1. SnPtO₄ (space group C2/m): HSE06+D3 lattice constant a 8.831 Å, lattice constant b 3.154 Å, lattice constant c 5.441 Å, density 8.475 g/cm³, mean distance to the nearest neighbour 2.026 Å, β of the conventional cell 102.3 °
2. Sr₅Ag (space group P4/mmm): r²SCAN lattice constant a 4.089 Å, lattice constant c 16.69 Å, density 3.248 g/cm³, mean distance to the nearest neighbour 3.761 Å, shortest distance from Sr to its first shell of neighbours 3.432 Å, longest distance from Sr to its first shell of neighbours 4.360 Å
3. monoclinic indium tantalate: SCAN lattice constant a 4.832 Å, lattice constant b 5.787 Å, lattice constant c 5.148 Å, cell angle β 91.25 degrees; vs measured: a = 4.826, b = 5.775, c = 5.155 Å (wolframite, powder XRD, on the paper's own axes)
4. Ge3Si (space group P-6m2): r²SCAN lattice constant a 3.958 Å, lattice constant c 13.00 Å, density 4.631 g/cm³, mean distance to the nearest neighbour 2.415 Å
5. InGa₃PSb₃ (space group Amm2): r²SCAN lattice constant a 4.302 Å, lattice constant b 8.565 Å, lattice constant c 12.15 Å
6. TaMoRuPt (space group Pmmm): r²SCAN lattice constant a 3.983 Å, lattice constant b 3.939 Å, lattice constant c 3.908 Å, density 15.52 g/cm³, mean distance to the nearest neighbour 2.774 Å, mean distance from Ta to its 12 nearest neighbours 2.788 Å
7. Na2SiO3 (space group Cmc21): DFT-LDA lattice constant a 10.376 Å, lattice constant b 5.986 Å, lattice constant c 4.726 Å; vs measured: a = 10.43, b = 6.02, c = 4.81 Å (diffraction, on the paper's own axes)
8. Sc₂BiO₂ (space group I4/mmm): r²SCAN lattice constant a 3.657 Å, lattice constant c 12.79 Å, density 6.422 g/cm³, mean distance to the nearest neighbour 2.342 Å, mean distance from Sc to its 4 nearest neighbours 2.076 Å
9. BaSc₂As₂ (space group I4/mmm): r²SCAN lattice constant a 4.436 Å, lattice constant c 13.77 Å, density 4.621 g/cm³, mean distance to the nearest neighbour 2.902 Å
10. Ca₂CdBi₂ (space group Cmc2₁): HSE lattice constant a 4.746 Å, lattice constant b 17.82 Å, lattice constant c 7.460 Å, density 6.426 g/cm³, mean distance to the nearest neighbour 3.056 Å, shortest distance between two atoms 2.917 Å
11. Cd₂Hg₂SSe₃ (space group Pm), tellurium-for-sulfur substitution (Te_S), 1 in 4: r²SCAN lattice constant a 7.080 Å, lattice constant b 4.340 Å, lattice constant c 7.517 Å, mean distance from the doped site to its 4 nearest neighbours 2.808 Å, change in volume per atom 2.018 %
12. Cu₃GeO₄ (space group I4̄2m): r²SCAN lattice constant a 4.543 Å, lattice constant c 9.037 Å, density 5.828 g/cm³, mean distance to the nearest neighbour 1.870 Å
13. cubic palladium diselenide: r²SCAN lattice constant a 6.236 Å, density 7.239 g/cm³, mean distance to the nearest neighbour 2.467 Å, shortest distance from Pd to its first shell of neighbours 2.617 Å, longest distance from Pd to its first shell of neighbours 2.617 Å; vs measured: PdSe2 (distorted pyrite-type orthorhombic, Pbca): density = 6.77 g/cm³
14. BaIn2As2 (space group P2/m): r²SCAN lattice constant a 10.36 Å, lattice constant b 4.337 Å, lattice constant c 13.45 Å, β of the conventional cell 95.84 °; vs measured: a = 10.275, b = 4.301, c = 13.332 Å (monoclinic EuGa2P2 type, single crystal, 200 K, single-crystal X-ray diffraction, on the paper's own axes)
15. indium fluoride (space group R3̄c): revTPSS lattice constant a 5.579 Å, lattice constant c 14.483 Å; vs measured: a = 5.419, c = 14.43 Å (VF3 type)
16. Ta8SeS3 (space group I4mm), at 12 GPa: r²SCAN+D3(BJ) lattice constant a 4.621 Å, lattice constant c 17.87 Å, density 14.13 g/cm³, mean distance to the nearest neighbour 2.560 Å, shortest distance from Se to its first shell of neighbours 2.576 Å, longest distance from Se to its first shell of neighbours 3.271 Å